Crystal, Symmetry, System, Functional, Remark, Volume [Å^3/atom], measured
triclinic Al2InN5Sc2, "P-1, no. 2", -, r2SCAN, -, 10.6, -
OsAl2, I4/mmm, -, PBEsol, -, 13.8, -
rhombohedral Nb2S5, "R-3m, no. 166", -, r2SCAN+rVV10, -, 19.1, -
beta-Ge2Mo, -, -, rMS-RPBEl, -, 15.0, Ge2Mo (Pnma): volume 15.65 Å³/atom (diffraction)
cubic CdPtSc6, "F4_132, no. 210", -, r2SCAN, -, 21.3, -
rhombohedral AuCsF6, "R-3m, no. 166", -, PBEsol+D3(BJ), -, 17.8, -
monoclinic As4BaMg2Sr3, "Cm, no. 8", -, HISS, -, 29.8, -
O2V(A), "P4/ncc, no. 130", -, r2SCAN+U, -, 11.4, VO2 (P21/c): volume 9.84 Å³/atom (diffraction)
tetragonal CoNi9Pd2, "P4/mmm, no. 123", -, r2SCAN, -, 11.4, -
rhombohedral NiSi4Ta, "R-3m, no. 166", -, SCAN+rVV10, -, 14.5, -
orthorhombic Ba3O5Sn, "Pnma, no. 62", spin polarization neglected, r2SCAN, -, 18.6, -
tetragonal Co2Sc3Zn, "P4/mmm, no. 123", magnetic moments reversed on every other (110) plane, HSE06, doubtful, 17.6, -
rhombohedral MnTi2V3, "R-3m, no. 166", -, r2SCAN, -, 14.2, -
orthorhombic Se2Si, "Ibam, no. 72", -, HSE06, -, 35.5, -
rhombohedral AuCa2Co3, "R-3m, no. 166", -, HSE06, -, 18.5, -
tetragonal FeNiSi2Zr, "I-4m2, no. 119", -, r2SCAN, -, 13.7, -
orthorhombic AsBeP, "Pna2_1, no. 33", -, HSE06, -, 17.9, -
tetragonal CaLa2PtSr, "P4/mmm, no. 123", -, r2SCAN+SOC, -, 39.3, -
hexagonal F3Sc, "P6/mmm, no. 191", -, r2SCAN, -, 17.9, "volume 17.69 Å³/atom (305 K, diffraction)"
tetragonal AgIn5S8, "P-42m, no. 111", -, r2SCAN+rVV10, -, 25.1, -
tetragonal MoTa7, "P4/mmm, no. 123", -1% isotropic strain within the (001) plane, optPBE-vdW, -, 17.8, -
tetragonal Si2Ta2W, "P4/mbm, no. 127", -, LDA, -, 14.7, -
monoclinic KRbS3Si, "C2/m, no. 12", -, r2SCAN+rVV10, -, 27.7, -
Sb4S5, P21, at 2 GPa, r2SCAN+D3(BJ), -, 26.0, -